cubic MgNiCuSn (F-43m) was studied in HSE03, where its bulk modulus equals 104 GPa.
Within DFT-r2SCAN, monoclinic Hf<sub>3</sub>Mn<sub>2</sub>Si<sub>4</sub> (C2/m) is found to have a formation enthalpy of -0.59 eV/atom.
Within DFT-PBEsol, tetragonal CaAgGa<sub>2</sub>Ge (I4mm) is found to have a lowest zone-center optical phonon frequency (negative if imaginary) of 69.23 cm-1, a phonon-limited basal-plane resistivity at room temperature of 13.25 uOhm cm, a phonon-limited electrical resistivity ρ<sub>c</sub> at room temperature of 82.64 uOhm cm, an EPC constant λ of 0.374 and an electronic mean free path at room temperature of 11.62 nm.
Within DFT-r2SCAN, tetragonal Ba<sub>2</sub>Ag<sub>3</sub>GaGe<sub>4</sub> (P-4m2) is found to have a Ba-site V<sub>zz</sub> of -3.71 ×10²¹ V/m², a (V<sub>xx</sub> − V<sub>yy</sub>)/V<sub>zz</sub> at the Ba site of 0.99, an absolute value of the nuclear quadrupole coupling constant of barium of 21.2 MHz, a highest zero-field quadrupole resonance frequency of the Ba nuclei of 12.2 MHz, a Ga-site V<sub>zz</sub> of -3.34 ×10²¹ V/m² and a (V<sub>xx</sub> − V<sub>yy</sub>)/V<sub>zz</sub> at the Ga site of 0.00.
Within DFT-r2SCAN, cubic Zr<sub>12</sub>Zn<sub>12</sub>P (F-43m) (treated as non-magnetic) is found to have a volume per atom of 18.1 Å³ per atom.
CeFeSi (P4/nmm) was studied in DFT-r2SCAN, where its Fe-site V<sub>zz</sub> equals -0.49 ×10²¹ V/m², its (V<sub>xx</sub> − V<sub>yy</sub>)/V<sub>zz</sub> at the Fe site equals 0.51, its Si-site V<sub>zz</sub> equals 0.53 ×10²¹ V/m² and its (V<sub>xx</sub> − V<sub>yy</sub>)/V<sub>zz</sub> at the Si site equals 0.29.
Within DFT-r2SCAN, orthorhombic Sc<sub>2</sub>ZrIr (Pnma) is found to have a DOS(E<sub>F</sub>) of 1.05 per eV per atom.
Within r2SCAN+U, GdCr3(BO3)4 (R32) is found to have a saturation magnetization of 0.95 T.
Within r2SCAN+rVV10, tetragonal Cs<sub>4</sub>Ge<sub>3</sub>Br<sub>10</sub> (I4/mmm) is found to have a volume per atom of 35.1 Å³ per atom.
In the lab, BiTaO4 (phase not stated) shows a density of 9.149 g/cm³ (from XRD lattice parameters). In the lab, BiTaO4 (P-1) shows a band gap of 3.06 eV (powder, UV-vis diffuse reflectance). Within DFT-HSE06, monoclinic bismuth tantalate (C2/c) is found to have a computed lowest direct bandgap of 4.23 eV, a computed E<sub>g</sub> (with SOC) of 3.84 eV, a theoretical density of 9.03 g/cc and an energy relative to competing phases of 8 meV atom⁻¹.
Within DFT-r2SCAN, FeNp2N3 (Immm) is found to have a mean Bader atomic volume of iron of 10.7 Å³, a mean Bader atomic volume of neptunium of 16.8 Å³ and a mean Bader atomic volume of nitrogen of 11.1 Å³.
orthorhombic BaSrPb<sub>2</sub>Zn<sub>2</sub>N<sub>4</sub> (Amm2) was studied in r2SCAN0, where its computed lowest direct bandgap equals 1.547 eV.